First-principles data

At the r²SCAN with HSE06 band edges level, Co3B on 4H-SiC(000-1) (remark: this method failed its lab check) shows an electron barrier of 1.18 eV and a hole barrier of 1.96 eV.

According to r²SCAN, tetragonal Pd5AuAs (space group P4/mmm) has a states at the Fermi level per eV per atom of its element (Pd 4d) of 0.35, a states at the Fermi level per eV per atom of its element (Au 5d) of 0.16, a states at the Fermi level per eV per atom of its element (As 4s) of 0.11 and a states at the Fermi level per eV per atom of its element (As 4p) of 0.37.

At the r²SCAN+rVV10 level, rhombohedral Sb3As (space group R-3m) shows a formation energy of 0.07 eV per atom.

According to HSE, monoclinic Ag2Sn3Se8 (space group C2/m) has a calculated band gap with spin-orbit coupling of 0.00 eV.

At the r²SCAN level, cubic TiCoRuAl (space group F-43m) shows an elastic constant (C11) of 405 GPa, an elastic constant (C12) of 122 GPa and an elastic constant (C44) of 132 GPa.

At the r²SCAN level, orthorhombic Fe2SnP (space group Pmmn) shows a largest spin moment within a sphere of 2.06 μB and a best other order less best altermagnet of -102 meV per magnetic atom.

At the r²SCAN+rVV10 level, amorphous Si50Ge20Se30 (remark: a learned potential made the glass) shows an electronic dielectric constant of 11.8 and a static dielectric constant of 13.8.

At the r²SCAN level, hexagonal In2O3 (space group P6_3/mmc) (at 2 GPa) shows a lowest optical phonon at the zone centre (negative if imaginary) of 68.91 cm⁻¹.

According to a hybrid's calculation of manganese's light (HSE06 ΔSCF on r²SCAN+U's structure, scaled to measurement), monoclinic MgZnPN3 (space group Cc) has an energy of Mn²⁺'s emission of 1.74 eV.

At the r²SCAN level, orthorhombic Sr3MnN3 (space group Cmcm) shows an electron effective mass of 0.90 electron masses.

According to r²SCAN, tetragonal Ca12Rh5 (space group I4/m) has a formation energy of -0.27 eV per atom.

According to r²SCAN, CaMg2Al2N4 (space group Cm) (remark: signs depend on the cell's orientation) has a Pockels coefficient (r33) of -3.16 pm/V, a Pockels coefficient (r51) of -1.76 pm/V, a Pockels coefficient (r42) of 1.72 pm/V, a Pockels coefficient (r13) of -1.17 pm/V, a Pockels coefficient (r23) of 0.88 pm/V and a Pockels coefficient (r11) of 0.71 pm/V.

At the r²SCAN level, hexagonal CeAgGe (space group P6_3mc) shows a largest spin moment within a sphere of 1.02 μB and a best other order less best altermagnet of -13 meV per magnetic atom. Experimentally, it has an ordered moment of 1.6 μB (for Ce, neutron powder diffraction).

At the r²SCAN level, cubic Co10SnB3 (space group Fm-3m) shows a plasma frequency of 2.30 eV, a rms Fermi velocity of 1.44 ×10⁵ m/s, a resistivity times mean free path of 20.2 ×10⁻¹⁶ Ω m² and a spin polarisation of current of 66 %.

According to r²SCAN, LiScTe2 (space group R-3m) has a formation energy of -1.38 eV per atom.

According to HSE06 + spin-orbit coupling, the Cd0.6875Mg0.3125S0.5Se0.5/ZnSe1−xTex (x = 0.6875) heterojunction grown on InP(001) has an electron barrier from the first layer into the second of 0.779 eV, a hole barrier from the first layer into the second of -1.184 eV, a calculated first layer's gap of 2.259 eV and a calculated second layer's gap of 1.854 eV.